L12 TiPd3 (space group Pm-3m), pH: 7 | a Pourbaix diagram (r2SCAN, with tabulated energies of ions and oxides) | aqueous decomposition free energy ΔG_pbx at 1.23 V and pH 7: 2.35 eV per atom | atomic fraction lost to dissolution or gas evolution at pH 7 and 1.23 V (excluding O and H): 0.0 % | volume ratio of oxygen-containing solid products to the parent phase at pH 7 and 1.23 V: 1.8
cubic SnPtMg (space group #216), pH: 7 | a Pourbaix diagram (r2SCAN, with tabulated energies of ions and oxides) | aqueous decomposition free energy ΔG_pbx at 1.23 V and pH 7: 3.59 eV per atom | atomic fraction lost to dissolution or gas evolution at pH 7 and 1.23 V (excluding O and H): 33 % | volume ratio of oxygen-containing solid products to the parent phase at pH 7 and 1.23 V: 1.1